| Crystal | Space group | Functional | Result | lab value |
|---|---|---|---|---|
| Ca2SnBr6 | P-31m | HSE06 | calculated direct band gap 3.88 eV; calculated fundamental gap including spin–orbit effects 3.79 eV; calculated spin-orbit-corrected direct band-gap energy 3.79 eV | - |
| α-As₂Te₃ | C2/m | GW (G₀W₀@r2SCAN) | calculated direct band gap 0.84 eV; Z_VBM 0.75; quasi-particle pole strength at the conduction band bottom 0.76; calculated fundamental gap including spin–orbit effects 0.62 eV; calculated spin-orbit-corrected direct band-gap energy 0.69 eV | band gap 1.0 eV (298 K), band gap 1.0 eV (monoclinic, 0 K) |
| CsLi₂OsCl₈ | P-1 | r2SCAN+rVV10 | calculated direct band gap 0.90 eV; calculated fundamental gap including spin–orbit effects 0.75 eV | - |
| YAgSnS₃ | C2/m | HSE06 | calculated direct band gap 1.86 eV; calculated fundamental gap including spin–orbit effects 1.48 eV; calculated spin-orbit-corrected direct band-gap energy 1.83 eV | - |
| SrCaNp2O8 | P2/c | r2SCAN | calculated direct band gap 1.17 eV; calculated fundamental gap including spin–orbit effects 0.98 eV | - |
| Tl₂ZrBr₅F | I4mm | HSE06 | calculated direct band gap 3.42 eV; calculated fundamental gap including spin–orbit effects 3.29 eV; calculated spin-orbit-corrected direct band-gap energy 3.29 eV | - |
| Ag₂WS₄ | P-42m | HSE06 | calculated direct band gap 2.08 eV; calculated fundamental gap including spin–orbit effects 1.84 eV; calculated spin-orbit-corrected direct band-gap energy 2.06 eV | - |
| RbBeAs | C2/m | r2SCAN+rVV10 | calculated direct band gap 1.96 eV | - |
| Ba₃Sc₂O₅Se | P4/mmm | r2SCAN | calculated direct band gap 3.02 eV | - |
| Bi₂GeTe₄ | R-3m | GW (G₀W₀@r2SCAN) | calculated direct band gap 1.03 eV; Z_VBM 0.76; quasi-particle pole strength at the conduction band bottom 0.78 | band gap 0.2 eV |
| RbPtF6 | P-1 | HSE06 | calculated direct band gap 1.59 eV | - |
| Ba2Hf2Si3O12 | P212121 | HSE06 | calculated direct band gap 6.47 eV; calculated fundamental gap including spin–orbit effects 6.47 eV | - |
| C₇H₁₁NNiO₈ | P-1 | HSE06 | calculated direct band gap 3.84 eV | - |
| Li2CrCl4 | C2/m | HSE06 | calculated direct band gap 3.35 eV | - |
| langasite-type Ca₃Ga₃TaSi₂O₁₄ | - | HSE06 | calculated direct band gap 5.99 eV | - |
| SrSc₂Te₄ | Cmcm | HSE06 | calculated direct band gap 1.30 eV; calculated fundamental gap including spin–orbit effects 0.47 eV; calculated spin-orbit-corrected direct band-gap energy 1.05 eV | - |
| V₂O₅ | C2/m | HSE06 | calculated direct band gap 3.97 eV | V2O5 (Pmmn): smallest direct gap 2.3 eV (powder, diffuse reflectance) |
| B₃AsP₂ | Cmc2₁ | HSE06+D3 | calculated direct band gap 1.66 eV; ρ_calc 3.95 g/cc | - |
| YZnInS₃ | Cmcm | r2SCAN | calculated direct band gap 2.25 eV | - |
| Ra₂CaPoO₆ | Fm-3m | HSE06 | calculated direct band gap 3.12 eV; calculated fundamental gap including spin–orbit effects 3.16 eV; calculated spin-orbit-corrected direct band-gap energy 3.16 eV | - |
| Na₃La₂CeS₆ | C2/m | r2SCAN+rVV10 | calculated direct band gap 0.82 eV | - |
| HgAlSbTe | Pmm2 | r2SCANh | calculated direct band gap 0.49 eV; ρ_calc 6.15 g/cc; energy relative to competing phases 60 meV per atom | - |
| cubic BP | - | HSE06 | calculated direct band gap 4.35 eV; ρ_calc 3.00 g/cc; energy relative to competing phases -303 meV per atom | density 2.89 g/cm³ (sphalerite, 300 K, pycnometry); BP (F-43m): smallest direct gap 4.25 eV (film, photo- and electroreflectance) |
| Ag2MoI4O14 | C2/c | BLYP | calculated direct band gap 1.85 eV | - |